DFT results

| Compound | Space group | Theory | Remark | Result |
|---|---|---|---|---|
| Si(NH3)2F4·2NH3 | Cmce, no. 64 | r2SCAN+rVV10 | - | energy above hull (E_hull) 0.0 meV/atom; cohesive energy 3.82 eV per atom; theoretical density 1.60 g/cm3 |
| KNb3O8 | Cmcm, no. 63 | r2SCAN | - | energy above hull (E_hull) 4 meV/atom; cohesive energy 6.42 eV per atom; theoretical density 4.08 g/cm3 |
| Gd(SeO3)Cl | Pnma, no. 62 | r2SCAN | - | energy above hull (E_hull) 0.0 meV/atom; cohesive energy 4.91 eV per atom; theoretical density 4.61 g/cm3 |
| W2O5 | P2/m | r2SCAN+U | One compound that might be among its lowest competing phases, W8O21 (from the Materials Project, space group Pbam, with 116 atoms in its primitive cell), went uncalculated, so the energy above the hull may be too low | energy above hull (E_hull) 46 meV/atom |
| TaO(PO4) | Pnma | r2SCAN | - | energy above hull (E_hull) 0.0 meV/atom; cohesive energy 6.46 eV per atom; theoretical density 4.75 g/cm3; formation energy with SOC -2.809 eV per atom |
| NaHgGaBr4 | C2/m, no. 12 | r2SCAN+rVV10 | - | energy above hull (E_hull) 87 meV/atom; cohesive energy 2.53 eV per atom; theoretical density 4.46 g/cm3; formation energy with SOC -0.967 eV per atom |
| C18H13BrS | P-1, no. 2 | r2SCAN+rVV10 | - | energy above hull (E_hull) 165 meV/atom; cohesive energy 5.23 eV per atom; theoretical density 1.69 g/cm3 |
| NaLi3V4O12 | C2, no. 5 | r2SCAN | - | energy above hull (E_hull) 9 meV/atom; cohesive energy 5.45 eV per atom; theoretical density 2.95 g/cm3 |
| Ac2SnCl2 | P-3m1, no. 164 | r2SCAN+rVV10 | - | energy above hull (E_hull) 12 meV/atom; cohesive energy 4.73 eV per atom; theoretical density 6.35 g/cm3; formation energy with SOC -1.973 eV per atom |
| BaZnCl4 | Pbcn, no. 60 | r2SCAN+rVV10 | - | energy above hull (E_hull) 0.0 meV/atom; cohesive energy 3.76 eV per atom; theoretical density 3.42 g/cm3 |
| Ba3MnPu2O9 | P321, no. 150 | r2SCAN+U | - | energy above hull (E_hull) 56 meV/atom; theoretical density 7.84 g/cm3 |
| Sr2BiGaTe5 | Cmc2_1, no. 36 | r2SCAN+rVV10 | - | energy above hull (E_hull) 14 meV/atom; cohesive energy 3.52 eV per atom; theoretical density 6.03 g/cm3; formation energy with SOC -1.050 eV per atom |
| C28H28N2Ni2O14 | P-1, no. 2 | r2SCAN+rVV10 | - | energy above hull (E_hull) 176 meV/atom; cohesive energy 5.05 eV per atom; theoretical density 1.83 g/cm3 |
| LiTlGe2Cl6 | C2/c, no. 15 | r2SCAN+rVV10 | - | energy above hull (E_hull) 59 meV/atom; cohesive energy 3.20 eV per atom; theoretical density 3.46 g/cm3; formation energy with SOC -1.185 eV per atom |
| PtSO4 | Ibam, no. 72 | r2SCAN+rVV10 | - | energy above hull (E_hull) 13 meV/atom; cohesive energy 4.43 eV per atom; theoretical density 6.53 g/cm3; formation energy with SOC -0.990 eV per atom |
| FeP2O7 | C2/m, no. 12 | r2SCAN+U | - | energy above hull (E_hull) 127 meV/atom; theoretical density 3.04 g/cm3 |
| In2PaBr6 | P2_1/c, no. 14 | r2SCAN+rVV10 | - | energy above hull (E_hull) 0.0 meV/atom; cohesive energy 3.62 eV per atom; theoretical density 5.01 g/cm3; formation energy with SOC -1.276 eV per atom |
| LaCuTe2 | P2_1/c, no. 14 | r2SCAN+rVV10 | - | energy above hull (E_hull) 45 meV/atom; cohesive energy 4.53 eV per atom; theoretical density 6.85 g/cm3; formation energy with SOC -1.179 eV per atom |
| Na2HgMnBr6 | R3, no. 146 | r2SCAN+U+rVV10 | - | energy above hull (E_hull) 47 meV/atom; theoretical density 4.67 g/cm3; formation energy with SOC -1.208 eV per atom |
| K2LiSbBr6 | R-3, no. 148 | r2SCAN+rVV10 | - | energy above hull (E_hull) 30 meV/atom; cohesive energy 2.91 eV per atom; theoretical density 3.68 g/cm3; formation energy with SOC -1.393 eV per atom |
| Be3WN4 | Pmn2_1, no. 31 | r2SCAN | - | energy above hull (E_hull) 0.0 meV/atom; cohesive energy 5.79 eV per atom; theoretical density 6.23 g/cm3; formation energy with SOC -0.970 eV per atom |
| YSbSe3 | P2_1/m, no. 11 | r2SCAN+rVV10 | - | energy above hull (E_hull) 30 meV/atom; cohesive energy 4.26 eV per atom; theoretical density 5.24 g/cm3; formation energy with SOC -1.205 eV per atom |
| CaSc2S4 | Cmcm, no. 63 | r2SCAN | - | energy above hull (E_hull) 10 meV/atom; cohesive energy 5.40 eV per atom; theoretical density 2.95 g/cm3 |
| RbBe2F5 | C2, no. 5 | r2SCAN | - | energy above hull (E_hull) 0.0 meV/atom; cohesive energy 5.03 eV per atom; theoretical density 2.93 g/cm3 |
| CsRb(SeH)2 | I4/m, no. 87 | r2SCAN+rVV10 | - | energy above hull (E_hull) 7 meV/atom; cohesive energy 2.81 eV per atom; theoretical density 4.00 g/cm3 |
| K2CaMgP2 | Ibam, no. 72 | r2SCAN+rVV10 | - | energy above hull (E_hull) 14 meV/atom; cohesive energy 3.04 eV per atom; theoretical density 2.05 g/cm3 |
| Na2Te4O9 | P-1, no. 2 | r2SCAN | - | energy above hull (E_hull) 0.0 meV/atom; cohesive energy 3.76 eV per atom; theoretical density 4.96 g/cm3; formation energy with SOC -1.290 eV per atom |
| PmHTe | P-6m2, no. 187 | r2SCAN | 4f levels left out | energy above hull (E_hull) 0.0 meV/atom; theoretical density 7.17 g/cm3; formation energy with SOC -1.391 eV per atom |
| Tl4PaU3S12 | Im-3m, no. 229 | r2SCAN+rVV10 | - | energy above hull (E_hull) 51 meV/atom; cohesive energy 4.80 eV per atom; theoretical density 6.42 g/cm3; formation energy with SOC -1.214 eV per atom |
| CsRbCdBr4 | Ama2, no. 40 | r2SCAN+rVV10 | - | energy above hull (E_hull) 39 meV/atom; cohesive energy 2.87 eV per atom; theoretical density 3.99 g/cm3 |
| CaAgAs | P6_3mc, no. 186 | r2SCAN | - | energy above hull (E_hull) 41 meV/atom; cohesive energy 3.47 eV per atom; theoretical density 5.58 g/cm3 |
| BaZrN2 | P4/nmm, no. 129 | r2SCAN | - | energy above hull (E_hull) 0.0 meV/atom; cohesive energy 5.86 eV per atom; theoretical density 5.83 g/cm3 |